r2SCAN meta-GGA run on MgS6Sc2Si (R-3, No. 148) finished: formation energy per atom = -1.50 eV per atom
HSE06 hybrid DFT run on InMgYZn2 (I-4m2, No. 119) finished: formation energy per atom = -0.34 eV per atom
r2SCAN meta-GGA run on CaIn6Mg (P4/mmm, No. 123) finished: formation energy per atom = -0.23 eV per atom
r2SCAN meta-GGA run on Al3Pd4Ti (R-3m, No. 166) finished: formation energy per atom = -0.81 eV per atom
DFT (PBEsol) run on Al4MnTi2Zn (P4/mmm, No. 123) finished: formation energy per atom = -0.35 eV per atom
r2SCAN meta-GGA run on VFeGaC (P-3m1) finished: formation energy per atom = -0.23 eV per atom
r2SCAN+rVV10 run on AlO6Sc3 (R-3, No. 148) finished: formation energy per atom = -3.78 eV per atom
r2SCAN meta-GGA run on Bi14Mo5O36 (C2, No. 5) finished: formation energy per atom = -1.67 eV per atom
PET-MAD-S 1.6 (machine-learned potential) run on GaB5P6 (P31m) finished: formation energy per atom = -0.38 eV per atom
r2SCAN+rVV10 run on CaZn(TeO3)2 (C2/c) finished: formation energy per atom = -1.71 eV per atom
r2SCAN meta-GGA run on PbFCl-type calcium hydride chloride finished: formation energy per atom = -1.75 eV per atom [measured: formation enthalpy = -504.2 kJ/mol (at 298 K)]
DFT (PBEsol) run on Pd6TeSe3 (R3) finished: formation energy per atom = -0.32 eV per atom
r2SCAN meta-GGA run on ordered Sr1.5Ca0.5ReN3 (P-3m1, No. 164) finished: formation energy per atom = -0.94 eV per atom
r2SCAN meta-GGA run on Ge0.738Si0.262O2 (P42/mnm), random alloy finished: formation energy per atom = -2.08 eV per atom
DFT (PBE) run on rhombohedral lanthanum aluminium oxide finished: formation energy per atom = -3.27 eV per atom [measured: formation enthalpy = -3588 kJ/mol for La2Al2O6 (298 K)]
HSE06 hybrid DFT run on SrCaAsI (R3m) finished: formation energy per atom = -1.61 eV per atom
HSE06 hybrid DFT run on ordered K0.5Na0.5ZnP (P4mm, No. 99) finished: formation energy per atom = -0.48 eV per atom
DFT-LDA run on CaCoGa2Mg (P4/mmm, No. 123) (remark: doubtful: it includes the strain energy of another functional's geometry) finished: formation energy per atom = -0.29 eV per atom
r2SCAN meta-GGA run on B6BrK3O10 (R3m, No. 160) finished: formation energy per atom = -2.54 eV per atom
optB86b-vdW run on S6SiW2 (P-3m1, No. 164) finished: formation energy per atom = -0.79 eV per atom
r2SCAN+D4 run on Ag2CS3 (P21/m) finished: formation energy per atom = 0.04 eV per atom
r2SCAN meta-GGA run on Zr3Ir (I-42m) finished: formation energy per atom = -0.57 eV per atom
r2SCAN+rVV10 run on Au3P3V2 (P-6m2, No. 187) finished: formation energy per atom = -0.34 eV per atom
r2SCAN meta-GGA run on BaLaMn2O6 (P4/mmm, No. 123) finished: formation energy per atom = -2.82 eV per atom